Simulation summary

crystal	space group	case	experiment	theory	remark	result
delafossite copper indium oxide	R-3m	-	-	PBEsol	-	lowest optical phonon at the zone centre (negative if imaginary) 125.5 cm⁻¹; mean lattice thermal conductivity at 300 K 26.79 W/(m K); lattice thermal conductivity across the c axis at 300 K 23.43 W/(m K); lattice thermal conductivity along the c axis at 300 K 33.51 W/(m K); mean lattice thermal conductivity at 300 K with a single isotope of each element 27.43 W/(m K)
rhombohedral ZnMgO2	R-3m	under uniaxial strain of +1.6% in the [1-100] direction, other dimensions fixed	-	rigid-ion Morse (force field)	-	lowest optical phonon at the zone centre (negative if imaginary) 180.3 cm⁻¹
cubic rhenium trioxide	-	20 GPa	-	r2SCAN	-	lowest optical phonon at the zone centre (negative if imaginary) 361.8 cm⁻¹
rock-salt BaS	Fm-3m	+1.6% biaxial strain in the (001) plane	-	PET-OMat-S+D3(BJ) (machine-learned potential)	-	lowest optical phonon at the zone centre (negative if imaginary) 127.0 cm⁻¹; mean lattice thermal conductivity at 300 K 5.341 W/(m K); lattice thermal conductivity across the c axis at 300 K 4.928 W/(m K); lattice thermal conductivity along the c axis at 300 K 6.168 W/(m K); mean lattice thermal conductivity at 300 K with a single isotope of each element 5.367 W/(m K)
tetragonal WGeTi	I4mm	-	-	PBEsol	-	lowest optical phonon at the zone centre (negative if imaginary) 175.5 cm⁻¹; resistivity from phonons at 300 K (in the basal plane) 51.25 μΩ cm; resistivity from phonons at 300 K (along c) 30.45 μΩ cm; electron-phonon coupling constant λ 0.384; electrons' mean free path at 300 K 4.579 nm
tetragonal barium peroxide	-	2.5 GPa	-	PBEsol	-	lowest optical phonon at the zone centre (negative if imaginary) 179.0 cm⁻¹
tetragonal AlGaSb2	P-4m2	4 GPa	-	PBEsol	-	lowest optical phonon at the zone centre (negative if imaginary) 42.61 cm⁻¹; mean lattice thermal conductivity at 300 K 22.38 W/(m K); lattice thermal conductivity across the c axis at 300 K 22.86 W/(m K); lattice thermal conductivity along the c axis at 300 K 21.42 W/(m K); mean lattice thermal conductivity at 300 K with a single isotope of each element 22.79 W/(m K)
cubic CoVSi	F-43m	-	-	PBEsol	-	lowest optical phonon at the zone centre (negative if imaginary) 308.7 cm⁻¹
NaNGeO	R3m	-	-	WC	-	lowest optical phonon at the zone centre (negative if imaginary) 47.87 cm⁻¹
aluminum arsenide	-	+1% biaxial strain parallel to (111)	unstrained AlAs (F-43m): thermal conductivity = 0.91 W/(cm K), thermal conductivity = 91 W/(m K) (300 K, handbook value); unstrained AlAs (sphalerite, F-43m): thermal conductivity = 84 W/(m K) (300 K)	PBEsol	-	lowest optical phonon at the zone centre (negative if imaginary) 346.2 cm⁻¹; mean lattice thermal conductivity at 300 K 71.53 W/(m K); lattice thermal conductivity across the c axis at 300 K 71.28 W/(m K); lattice thermal conductivity along the c axis at 300 K 72.02 W/(m K); mean lattice thermal conductivity at 300 K with a single isotope of each element 71.53 W/(m K)
rhombohedral ZrGeC2	R3m	-	-	PBEsol	-	lowest optical phonon at the zone centre (negative if imaginary) 96.86 cm⁻¹; mean lattice thermal conductivity at 300 K 65.75 W/(m K); lattice thermal conductivity across the c axis at 300 K 79.18 W/(m K); lattice thermal conductivity along the c axis at 300 K 38.89 W/(m K); mean lattice thermal conductivity at 300 K with a single isotope of each element 90.23 W/(m K)
rhombohedral ScInN2	R3m	-	-	PBE	-	lowest optical phonon at the zone centre (negative if imaginary) 107.9 cm⁻¹
tetragonal Zr2VN3	I4/mmm	-	-	PBEsol	not the ground state	lowest optical phonon at the zone centre (negative if imaginary) 153.8 cm⁻¹
rhombohedral TiHfC	R3m	-	-	PBEsol	-	lowest optical phonon at the zone centre (negative if imaginary) 212.1 cm⁻¹; resistivity from phonons at 300 K (in the basal plane) 21.90 μΩ cm; resistivity from phonons at 300 K (along c) 39.27 μΩ cm; electron-phonon coupling constant λ 0.350; electrons' mean free path at 300 K 5.734 nm
inverse perovskite InTi3N	-	-	-	PBEsol	-	lowest optical phonon at the zone centre (negative if imaginary) 170.7 cm⁻¹
cubic V2W	Fd-3m	-	-	PBE	-	lowest optical phonon at the zone centre (negative if imaginary) 143.9 cm⁻¹
wurtzite InN	P63mc	-	-	r2SCAN	-	lowest optical phonon at the zone centre (negative if imaginary) 87.18 cm⁻¹
tetragonal W2TiZrN4	I-4m2	-	-	PBEsol	-	lowest optical phonon at the zone centre (negative if imaginary) -193.5 cm⁻¹
rhombohedral In2PAs	R-3m	-	-	PET-OMat-S (machine-learned potential)	-	lowest optical phonon at the zone centre (negative if imaginary) 39.37 cm⁻¹
trigonal Mg2SrN2	P-3m1	-	-	CHGNet 0.3.0+D3(BJ) (machine-learned potential)	-	lowest optical phonon at the zone centre (negative if imaginary) 126.0 cm⁻¹
VRuSi	F-43m	-	-	PBEsol	-	lowest optical phonon at the zone centre (negative if imaginary) 205.8 cm⁻¹
LiMgPtSn	F-43m	-	-	PBEsol	-	lowest optical phonon at the zone centre (negative if imaginary) 120.3 cm⁻¹
antifluorite sodium oxide	-	15 GPa	-	PBEsol	-	lowest optical phonon at the zone centre (negative if imaginary) 304.2 cm⁻¹; mean lattice thermal conductivity at 300 K 28.28 W/(m K); mean lattice thermal conductivity at 300 K with a single isotope of each element 28.28 W/(m K)
trigonal GaCaSiH	P3m1	-	-	MACE-MPA-0 (machine-learned potential)	-	lowest optical phonon at the zone centre (negative if imaginary) 144.9 cm⁻¹
fluorite-type CoSi2	Fm-3m	-0.75% uniaxial strain along [001]	unstrained CoSi2 (Fm-3m): resistivity = 17.25 μΩ cm; unstrained CoSi2 (fluorite, Fm-3m): resistivity = 15 μΩ cm (298 K, approximate)	PBEsol	-	lowest optical phonon at the zone centre (negative if imaginary) 337.7 cm⁻¹; resistivity from phonons at 300 K (in the basal plane) 8.966 μΩ cm; resistivity from phonons at 300 K (along c) 9.185 μΩ cm; electron-phonon coupling constant λ 0.376; electrons' mean free path at 300 K 10.86 nm
Ta2NbN3	P-6m2	-	-	PET-MAD-S 1.6 (machine-learned potential)	-	lowest optical phonon at the zone centre (negative if imaginary) 119.6 cm⁻¹
wurtzite mercury sulfide	-	-	-	LDA	-	lowest optical phonon at the zone centre (negative if imaginary) 24.33 cm⁻¹
MgAgAs-type hafnium nickel tin	-	+2.4% biaxial strain parallel to (001)	unstrained HfNiSn (F-43m): thermal conductivity = 6.7 W/(m K) (300 K), thermal conductivity = 12 W/(m K) (300 K)	PBEsol	-	lowest optical phonon at the zone centre (negative if imaginary) 154.0 cm⁻¹; mean lattice thermal conductivity at 300 K 14.30 W/(m K); lattice thermal conductivity across the c axis at 300 K 13.28 W/(m K); lattice thermal conductivity along the c axis at 300 K 16.35 W/(m K); mean lattice thermal conductivity at 300 K with a single isotope of each element 14.86 W/(m K)
trigonal PdAuInGe	P3m1	-	-	PBEsol	-	lowest optical phonon at the zone centre (negative if imaginary) 78.93 cm⁻¹
wurtzite cadmium sulfide	P63mc	-	thermal conductivity = 20 W/(m K) (300 K, approximate), thermal conductivity = 14 W/(m K) (greenockite, in the basal plane), thermal conductivity = 0.2 W/(cm K) (wurtzite, along c)	PET-OMat-S (machine-learned potential)	-	lowest optical phonon at the zone centre (negative if imaginary) 43.92 cm⁻¹; mean lattice thermal conductivity at 300 K 15.18 W/(m K); lattice thermal conductivity across the c axis at 300 K 14.45 W/(m K); lattice thermal conductivity along the c axis at 300 K 16.65 W/(m K); mean lattice thermal conductivity at 300 K with a single isotope of each element 15.89 W/(m K)
tetragonal SnPb2S2Se	I4/mmm	-	-	PBEsol	-	lowest optical phonon at the zone centre (negative if imaginary) 33.24 cm⁻¹
zircon-type ZrSiO4	-	20 GPa	-	PBEsol	-	lowest optical phonon at the zone centre (negative if imaginary) -54.24 cm⁻¹